DFT results

Q: What does PET-OMAD-S (machine-learned potential) give for rock-salt TiC (Fm-3m) (remark: without LO-TO splitting)?
A: The highest-frequency Γ mode without LO–TO splitting is 519 cm⁻¹.

Task: estimate the DFT (LDA) result for α-AlH$_{3}$ (P = 6 GPa) (remark: without LO-TO splitting).
Answer: highest-frequency Γ mode without LO–TO splitting 1985 cm⁻¹

Task: estimate the PET-OMAD-S (machine-learned potential) result for MoP (P-6m2) (-1.5% uniaxial strain along [11-20], other dimensions held) (remark: without LO-TO splitting).
Answer: highest-frequency Γ mode without LO–TO splitting 410 cm⁻¹
Experiment gives unstrained MoP (P-6m2) a highest zone-centre phonon of 409 cm⁻¹ (single crystal, Raman at room temperature).

Q: What does DFT-PBEsol give for hexagonal YSc (P$\bar{6}$m2) ((0001)-plane biaxial strain: -1.2%) (remark: without LO-TO splitting)?
A: The highest-frequency Γ mode without LO–TO splitting is 187 cm⁻¹.

Task: estimate the r²SCAN+rVV10 result for orthorhombic Li$_{2}$NiP$_{2}$ (Cmcm) (remark: without LO-TO splitting).
Answer: highest-frequency Γ mode without LO–TO splitting 531 cm⁻¹

Task: estimate the DFT-PBEsol result for rock-salt MgO ((001)-plane biaxial strain: -2.4%) (remark: without LO-TO splitting).
Answer: highest-frequency Γ mode without LO–TO splitting 461 cm⁻¹
In experiments on unstrained MgO (rocksalt, Fm-3m), the highest zone-centre phonon is 401 cm⁻¹ (powder, IR absorption).

Task: estimate the DFT-PBEsol result for CuTlTe2 (I-42d) (remark: without LO-TO splitting).
Answer: highest-frequency Γ mode without LO–TO splitting 182 cm⁻¹

Task: estimate the MACE-MPA-0 (machine-learned potential) result for tetragonal V$_{2}$N (P4$_{2}$/mnm) (remark: without LO-TO splitting).
Answer: highest-frequency Γ mode without LO–TO splitting 605 cm⁻¹

Task: estimate the DFT-r2SCAN result for triclinic VO$_{2}$F (P1) (remark: without LO-TO splitting).
Answer: highest-frequency Γ mode without LO–TO splitting 1048 cm⁻¹

Q: What does DFT-r2SCAN give for trigonal SrAlSiH (P3m1) (remark: without LO-TO splitting)?
A: The highest-frequency Γ mode without LO–TO splitting is 1287 cm⁻¹.

Q: What does DFT-PBEsol give for tetragonal VZrTiN$_{3}$ (I4mm) (remark: without LO-TO splitting)?
A: The highest-frequency Γ mode without LO–TO splitting is 663 cm⁻¹.

Q: What does PET-OMat-S+D3(BJ) (machine-learned potential) give for monoclinic Sc$_{2}$BiSbSe$_{4}$Te$_{2}$ (Cm) (remark: without LO-TO splitting)?
A: The highest-frequency Γ mode without LO–TO splitting is 246 cm⁻¹.

Task: estimate the PET-OMAD-S (machine-learned potential) result for monoclinic NaOH ([010] axis strained by +3%, remaining dimensions unchanged) (remark: without LO-TO splitting).
Answer: highest-frequency Γ mode without LO–TO splitting 3670 cm⁻¹

Q: What does DFT-PBEsol give for cubic RuPtAgTa (F$\bar{4}$3m) (remark: without LO-TO splitting)?
A: The highest-frequency Γ mode without LO–TO splitting is 204 cm⁻¹.

Task: estimate the PET-OMAD-S (machine-learned potential) result for hexagonal HfWTiC (P$\bar{6}$m2) (remark: without LO-TO splitting).
Answer: highest-frequency Γ mode without LO–TO splitting 648 cm⁻¹

Task: estimate the DFT-PBEsol result for A15 Cr$_{3}$Si (remark: without LO-TO splitting).
Answer: highest-frequency Γ mode without LO–TO splitting 427 cm⁻¹

Task: estimate the PET-MAD-S 1.6 (machine-learned potential) result for trigonal AuCu$_{2}$In (P$\bar{3}$m1) (remark: without LO-TO splitting).
Answer: highest-frequency Γ mode without LO–TO splitting 212 cm⁻¹

Q: What does PET-OMAD-S (machine-learned potential) give for Ca3NTl (Pm-3m) (remark: without LO-TO splitting)?
A: The highest-frequency Γ mode without LO–TO splitting is 265 cm⁻¹.

Task: estimate the DFT-r2SCAN result for orthorhombic Li$_{6}$MgBr$_{6}$Cl$_{2}$ (Imm2) (remark: without LO-TO splitting).
Answer: highest-frequency Γ mode without LO–TO splitting 380 cm⁻¹

Task: estimate the DFT-PBEsol result for tetragonal IrCu$_{2}$ (I4/mmm) (remark: without LO-TO splitting).
Answer: highest-frequency Γ mode without LO–TO splitting 244 cm⁻¹

Q: What does DFT-r2SCAN give for trigonal LiScS$_{2}$ (P3m1) (remark: without LO-TO splitting)?
A: The highest-frequency Γ mode without LO–TO splitting is 413 cm⁻¹.

Task: estimate the DFT-r2SCAN result for monoclinic Rb$_{2}$Hf$_{2}$O$_{5}$ (C2/m) (remark: without LO-TO splitting).
Answer: highest-frequency Γ mode without LO–TO splitting 795 cm⁻¹

Q: What does DFT-r2SCAN give for KSr2Nb3O10 (Cmcm) (remark: without LO-TO splitting)?
A: The highest-frequency Γ mode without LO–TO splitting is 945 cm⁻¹.

Q: What does DFT-PBEsol give for rock-salt TaC (Fm-3m) (remark: without LO-TO splitting)?
A: The highest-frequency Γ mode without LO–TO splitting is 563 cm⁻¹.

Task: estimate the MACE-MPA-0 (machine-learned potential) result for B2 NiAl (Pm$\bar{3}$m) ((001)-plane biaxial strain: +0.75%) (remark: without LO-TO splitting).
Answer: highest-frequency Γ mode without LO–TO splitting 272 cm⁻¹

Q: What does DFT-r2SCAN give for AlB2-type MgB2 (P6/mmm) (-0.8% biaxial strain in the (11-20) plane) (remark: without LO-TO splitting)?
A: The highest-frequency Γ mode without LO–TO splitting is 717 cm⁻¹.

Task: estimate the DFT-r2SCAN result for trigonal CsCu$_{3}$Se$_{2}$ (P$\bar{3}$m1) (remark: without LO-TO splitting).
Answer: highest-frequency Γ mode without LO–TO splitting 335 cm⁻¹

Task: estimate the PET-OMat-S (machine-learned potential) result for TaRuRhAl (P4mm) (remark: without LO-TO splitting).
Answer: highest-frequency Γ mode without LO–TO splitting 329 cm⁻¹

Q: What does PET-OMAD-S (machine-learned potential) give for NbCu2Al (Fm-3m) (remark: without LO-TO splitting)?
A: The highest-frequency Γ mode without LO–TO splitting is 258 cm⁻¹.

Task: estimate the DFT-r2SCAN result for monoclinic K$_{2}$ZrF$_{6}$ (C2/c) (remark: without LO-TO splitting).
Answer: highest-frequency Γ mode without LO–TO splitting 538 cm⁻¹

Q: What does DFT-r2SCAN give for monoclinic RbNbMoO$_{6}$ (Cc) (remark: without LO-TO splitting)?
A: The highest-frequency Γ mode without LO–TO splitting is 951 cm⁻¹.

Q: What does DFT-HSE06 give for TlAlF4 (Cmcm) (remark: without LO-TO splitting)?
A: The highest-frequency Γ mode without LO–TO splitting is 639 cm⁻¹.